Calculated properties

r2SCAN+rVV10 run on La3SeS3 [R-3, #148] finished: lanthanum electric field gradient (V_zz) = 2.52 ×10²¹ V/m², η of the EFG at La = 0.89, abs(C_Q) for La = 12.6 MHz, highest La NQR frequency = 2.47 MHz, selenium electric field gradient (V_zz) = 0.05 ×10²¹ V/m², η of the EFG at Se = 0.00
r2SCAN meta-GGA run on FeNbF6 [Fm-3m, #225], under 1.5 GPa (remark: doubtful: the run may have ended in a false, metastable or unconverged electronic or spin state) finished: calculated band gap = 0.00 eV
r2SCAN meta-GGA run on Sr2AgSn8 [P4/mmm, #123] finished: unscreened Drude ħω_p = 5.32 eV, minimum unscreened ħω_p over polarizations = 4.87 eV, lowest plasmon energy = 12.61 eV, plasmonic FOM (−Re ε/Im ε) at 633 nm = 1.4, solar absorptance of an opaque sample = 20 %, visible transmittance T_vis at a film thickness of 10 nm = 22 %
r2SCAN+D3(BJ)-ATM run on BaLa2ZnO5 [I4/mcm, #140] finished: cell volume per atom = 15.2 A^3/atom; vs experiment: volume 15.38 Å³/atom (diffraction)
r2SCAN+rVV10 run on Ba2GaGeP [P2_1/m, #11] finished: enthalpy of formation = -0.87 eV per atom
r2SCAN meta-GGA run on SrNiRhAl5 [Imm2, #44] finished: strontium electric field gradient (V_zz) = 6.52 ×10²¹ V/m², η of the EFG at Sr = 0.18, abs(C_Q) for Sr = 48.1 MHz, highest Sr NQR frequency = 7.99 MHz, nickel electric field gradient (V_zz) = -1.82 ×10²¹ V/m², η of the EFG at Ni = 0.68
r2SCAN+rVV10 run on LiBi3 [P4/mmm] finished: enthalpy of formation = -0.17 eV per atom
r2SCAN meta-GGA run on RhAsP [P21/c] finished: rigidity modulus = 103 GPa, E = 255 GPa, Poisson's ratio (μ) = 0.24, density = 7.12 g/cm^3, bulk modulus −V(∂P/∂V) = 160 GPa, universal anisotropy index A^U = 0.60
r2SCAN+rVV10 run on CsAgMnTe2 [Cmme, #67] finished: electron m* (∥ a) = 0.57 mₑ, m_e* along b = 0.62 mₑ, c-axis electron effective mass = 0.63 mₑ
r2SCAN meta-GGA run on Sc3Rh2Pt [P4/mmm, #123] finished: stiffness coefficient c11 = 190 GPa, stiffness coefficient c12 = 118 GPa, stiffness coefficient c13 = 149 GPa, stiffness coefficient c33 = 148 GPa, stiffness coefficient c44 = 56.3 GPa, stiffness coefficient c66 = 58.3 GPa
r2SCAN + spin-orbit coupling run on Fe2RhPt8 [C2/m, #12] finished: anisotropy constant K = 3.04 MJ/m³, magneto-crystalline anisotropy energy E_MCA = 1.5 meV per magnetic atom, anisotropy field = 11 T, magnetic hardness parameter κ = 2.69, theoretical (BH)_max = 105 kJ/m³, spin-only magnetisation = 0.73 T
r2SCAN meta-GGA run on LaRh4Se8 [R-3m] finished: Re ε_r at 633 nm wavelength = 13, imaginary part of the relative permittivity at 633 nm = 15
r2SCAN meta-GGA run on SrGa2S4 [Fddd], (010) surface, ending in S over 2 Sr, from the bulk band edges finished: conduction band minimum below the vacuum level = 2.04 eV
DFT (PBEsol) run on SnHgZn2S4 [I-42m, #121], -1% (001) biaxial strain (remark: doubtful) finished: average electron effective mass = 0.61 mₑ
r2SCAN+rVV10 run on K3DyAs2S8 [C2/c] finished: rigidity modulus = 10.9 GPa, E = 27.5 GPa, Poisson's ratio (μ) = 0.27, density = 3.06 g/cm^3, bulk modulus −V(∂P/∂V) = 18.4 GPa, universal anisotropy index A^U = 0.72
r2SCAN+rVV10 run on CdC4N2H4Cl2 [C2/m, #12] finished: chlorine electric field gradient (V_zz) = -6.51 ×10²¹ V/m², η of the EFG at Cl = 0.17, abs(C_Q) for Cl = 12.9 MHz, highest Cl NQR frequency = 6.47 MHz
r2SCAN+rVV10 run on LaAsSe [P2_1/m, #11] finished: average Bader volume of La = 20.9 Å3, average Bader volume of As = 25.6 Å3, average Bader volume of Se = 29.9 Å3
r2SCAN + spin-orbit coupling run on Bi2WO6 [C2/m, #12], hole transport finished: (PF/τ)_max (300 K) = 10 ×10¹⁰ W/(m K² s), (PF/τ)_max (600 K) = 18 ×10¹⁰ W/(m K² s), (PF/τ)_max (900 K) = 25 ×10¹⁰ W/(m K² s)
rigid-ion Morse (force field) run on SrCaTi2O6 [Imm2, #44] finished: min. optical phonon freq. at Γ (imag. as negative) = 29.87 cm⁻¹
r2SCAN meta-GGA run on TaNbN2 [P-6m2, #187] finished: enthalpy of formation = -1.34 eV per atom
r2SCAN+rVV10 with HSE06 band edges run on cubic NiAl (110)/orthorhombic Cu3AsS4 (010) interface (remark: this method failed a lab check: a barrier's change between two metals on one substrate) finished: n-type SBH = 0.49 eV, p-type SBH = 0.48 eV
MS2 run on Sc2RuFeO6 [P4/mmm, #123] (remark: doubtful: the run may have ended in a false, metastable or unconverged electronic or spin state) finished: magnetization M = 0.20 μ_B/atom
r2SCAN meta-GGA run on Mo finished: EPC constant λ = 0.43, superconducting transition temperature = 0.69 K, superconducting Tc from anisotropic theory = 0.99 K, Tc (McMillan) = 0.76 K, Allen–Dynes T_c = 0.78 K, superconducting pairing gap = 0.10 meV; vs experiment: electron–phonon coupling constant 0.41 (bcc, by McMillan's formula, from McMillan equation with mu* = 0.13), superconducting temperature 0.92 K
optB88-vdW run on ScZrIn6 [P4/mmm, #123] finished: density of states within about 0.2 eV of the Fermi energy = 0.402 states/eV per atom